Computed values

Within G0W0 from r2SCAN, orthorhombic Ag$_2$Nb$_4$O$_{11}$ (Cmm2) is found to have a lowest direct QP gap from one-shot GW starting from r2SCAN of 3.96 eV and an energy difference between the lowest direct and fundamental quasiparticle gaps (G₀W₀, r²SCAN starting point) of 0.79 eV. When Ag2Nb4O11 (R3c) is measured, the smallest direct gap is 3.3 eV (powder, UV-visible diffuse reflectance). Na3Al2(PO4)3 (C2/c) (start: r²SCAN) was studied in G0W0 from r2SCAN, where its lowest direct QP gap from one-shot GW starting from r2SCAN equals 8.94 eV and its energy difference between the lowest direct and fundamental quasiparticle gaps (G₀W₀, r²SCAN starting point) equals 0.00 eV. orthorhombic CrO$_3$ (Ama2) was studied in G0W0 from r2SCAN, where its lowest direct QP gap from one-shot GW starting from r2SCAN equals 4.31 eV and its energy difference between the lowest direct and fundamental quasiparticle gaps (G₀W₀, r²SCAN starting point) equals 0.08 eV. In experiments on it, the optical gap is 2.0 eV. Within G0W0 from r2SCAN, tetragonal CsScO$_2$ (I-42d) is found to have a lowest direct QP gap from one-shot GW starting from r2SCAN of 5.95 eV and an energy difference between the lowest direct and fundamental quasiparticle gaps (G₀W₀, r²SCAN starting point) of 0.00 eV.